Calculated properties

When Cd$_{3}$SbBr$_{3}$ [Pm] is calculated with TASK, the orientationally averaged effective hole mass (harmonic average) is 0.307 m_e.
We ran r2SCAN meta-GGA on the 119Sn nuclear gamma resonance (NGR) spectrum of La$_{6}$Ni$_{4}$RuAl$_{3}$Sn [P$\bar{6}$m2] and found that its Sn IS vs. CaSnO$_{3}$ or SnO$_{2}$ is 1.92 mm/s, its quadrupole splitting ΔE$_{Q}$ of Sn is -0.89 mm/s, its main component V$_{zz}$ of the EFG tensor at Sn is 10.7 ×10²¹ V/m² and its η$_{Q}$(Sn) is 0.00.
When Sr4AsSe2I [P2/m] is calculated with HSE06 hybrid DFT, the calculated direct band gap is 1.22 eV, the calculated SOC-corrected band gap is 1.19 eV and the calculated spin-orbit-corrected direct band-gap energy is 1.19 eV.
When La2Ir3PtP4 [P-4m2] is calculated with r2SCAN meta-GGA, the La 5d projected DOS at the Fermi level (states/eV per La atom) is 0.38, the La 4f projected DOS at the Fermi level (states/eV per La atom) is 0.079, the Ir 5d projected DOS at the Fermi level (states/eV per Ir atom) is 0.40, the Pt 5d projected DOS at the Fermi level (states/eV per Pt atom) is 0.49 and the P 3p projected DOS at the Fermi level (states/eV per P atom) is 0.21.
We ran r2SCAN meta-GGA on SrN2 [C2/c] and found that its N 2p orbital occupancy per atom is 3.7 and its occupied N 2p band centre relative to E$_{F}$ is -5.77 eV.
When electrons in TlC3H2S [P-1] is calculated with r²SCAN + SOC, the Seebeck coefficient at room temperature and a carrier concentration of 1e+18 cm⁻³ is -466 uV/K, the Seebeck coefficient at room temperature and a carrier concentration of 1e+19 cm⁻³ is -276 uV/K, the Seebeck coefficient at room temperature and a carrier concentration of 1e+20 cm⁻³ is -138 uV/K and the Seebeck coefficient at room temperature and a carrier concentration of 1e+21 cm⁻³ is -56 uV/K.
When YPd3 [P63/mmc] is calculated with r2SCAN meta-GGA, the E$_{form}$ is -0.9 eV atom⁻¹. Measurements on YPd3 (Pm-3m) find a formation enthalpy of -316 kJ/mol (direct synthesis calorimetry).
When beta-brass (CuZn) [Pm$\bar{3}$m] is calculated with vdW-DF-cx, the a is 2.920 angstrom. Measurements on it find a = 2.94 Å (β', B2, phase below 450 °C).
When B20 CrSi(201) surface is calculated with r2SCAN meta-GGA, the surface energy per unit area is 1.9 J/m2.
We ran DFT (PBEsol) on a silver-on-palladium substitution (Ag$_\text{Pd}$) in BaSr$_{3}$Pd [Pm$\bar{3}$m] (12.5% Ag doping) and found that its DOS near E$_{F}$ (about ±0.4 eV) is 0.879 states/eV per atom.
When Hf4Si2GeZn [P-6m2] is calculated with HSE06 hybrid DFT, the B$_{0}$ is 107 GPa.
We ran r²SCAN+rVV10 on Mg2AtBr3 [P-3m1] and found that its atomic volume is 30 Å3/atom.
When YCrIrO$_{6}$ [P$\bar{3}$1c] is calculated with r²SCAN + SOC, the orbital moment of Cr for c-axis magnetisation is -0.073 μB and the Cr orbital moment for magnetization along [1 $\bar{1}$ 0] is -0.066 μB.
When Cs$_{4}$InCl$_{5}$ [I4] is calculated with HSE06 hybrid DFT, the calculated VBM–CBM gap is 4.4 eV.
When the Si–Y antisite pair in ThSi2-type YSi$_{2}$ [I4$_{1}$/amd] (charge: 0) is calculated with r2SCAN meta-GGA (remark: ends as another defect, in which an exchanged atom lies far from the site that it was given), the defect formation energy E$_{form}$ of a closely spaced antisite pair is 4.33 eV.
When Cr$_{2}$MnIr$_{9}$ [P$\bar{1}$] is calculated with r2SCAN meta-GGA, the product of resistivity and electron mean free path along the least favourable axis is 18.6 ×10⁻¹⁶ Ω m².
When Zn$_{3}$(PO$_{4}$)$_{2}$ [P$\bar{1}$] is calculated with r2SCAN meta-GGA, the mean net atomic charge of Zn from Bader analysis is 1.43 e, the mean net atomic charge of P from Bader analysis is 3.87 e and the mean net atomic charge of O from Bader analysis is -1.51 e.
When CaIrGe$_{2}$ [Cmcm] is calculated with r2SCAN meta-GGA, the absorptive part of the interband relative permittivity at 0.5 eV is 38, the absorptive part of the interband relative permittivity at 0.75 eV is 23, the absorptive part of the interband relative permittivity at 1 eV is 26, the absorptive part of the interband relative permittivity at 1.25 eV is 21, the absorptive part of the interband relative permittivity at 1.5 eV is 14 and the absorptive part of the interband relative permittivity at 2 eV is 12.
When Ca$_{3}$Al$_{2}$N$_{4}$ [Pnnm] is calculated with r2SCAN meta-GGA, the closest Al–N contact distance is 1.90 angstrom and the closest Ca–N contact distance is 2.43 angstrom.
We ran r2SCAN meta-GGA on LaPt$_{2}$GaAl [I$\bar{4}$m2] and found that its intraband plasma frequency is 5.62 eV, its square root of the mean-square Fermi velocity is 6.15 ×10⁵ m/s, its ρ$_{0}$ × λ is 10.1 ×10⁻¹⁶ Ω m², its minimum plasma frequency is 3.74 eV, its ω$_{p}$,max is 6.36 eV and its electrical resistivity times electron mean free path (ρ·λ) for transport along the best axis is 7.89 ×10⁻¹⁶ Ω m².
We ran r2SCAN meta-GGA on TaTi$_{2}$ [Cmmm] and found that its calculated VBM–CBM gap is 0.0 eV.
When a lanthanum vacancy (V$_\text{La}$) in La$_{6}$WO$_{12}$ [R$\bar{3}$] is calculated with r²SCAN with HSE06 band edges, the full width at half maximum of the emission band at room temperature for electron capture at charge -2 is 0.57 eV.
When BaAuScSe3 [P21/m] is calculated with r²SCAN + SOC (remark: The undoped crystal's own electrons and holes change the coefficient by 10 μV/K or more up to 10¹⁹ per cm³ at 600 K and up to 10²⁰ at 900 K, and the second set's often at heavier doping and lower temperature too. Those values, of which some even have their sign reversed, hang on the gap, and on giving electrons and holes the same relaxation time. r2SCAN usually makes a gap too narrow. HSE06 gives these bands a gap of 0.87 eV), the S$_{undoped}$(300 K) is -48 uV/K, the S$_{undoped}$(600 K) is -61 uV/K and the S$_{undoped}$(900 K) is -70 uV/K.
When YZrInGa [P4mm] is calculated with TPSS (remark: doubtful), the Fermi-surface average of v$_{F}$ is 2.910 10⁵ m/s.